| Crystal | Symmetry | System | Method | Volume [Å³ per atom] | experimental value |
|---|---|---|---|---|---|
| orthorhombic PdHf$_{4}$C$_{2}$ | Cmcm | - | DFT-r2SCAN | 15.8 | - |
| orthorhombic Co$_{2}$Cr | Cmcm | under biaxial strain of +2% in the (001) plane | MEAM (force field) | 11.4 | - |
| triclinic C$_{13}$H$_{16}$Cl$_{2}$N$_{4}$O$_{4}$S | P$\bar{1}$ | - | r2SCAN+rVV10 | 10.0 | - |
| hexagonal CuPd$_{6}$Co$_{2}$ | P$\bar{6}$m2 | - | DFT-r2SCAN | 14.0 | - |
| tetragonal Al$_{2}$BeSiN$_{4}$ | I$\bar{4}$2m | - | DFT-r2SCAN | 9.4 | - |
| monazite LaPO$_{4}$ | - | - | r2SCAN+D4 | 12.7 | volume = 12.66 Å³/atom (diffraction) |
| CdHg4Se5 | I-4 | -4.5% biaxial strain in the (001) plane | DFT-PBEsol | 28.0 | - |
| NBrCl | P-1 | - | r2SCAN+D3(BJ) | 27.2 | - |
| hexagonal PtRhHf | P6$_{3}$/mmc | - | vdW-DF-cx | 16.0 | - |
| rhombohedral UTl$_{2}$RbCl$_{6}$ | R3 | - | r2SCAN+U | 36.5 | - |
| tetragonal Tc$_{2}$PuGe$_{2}$C | P4/mmm | - | DFT-r2SCAN | 15.6 | - |
| PdBe2 | R-3m | - | DFT-PBEsol | 9.8 | - |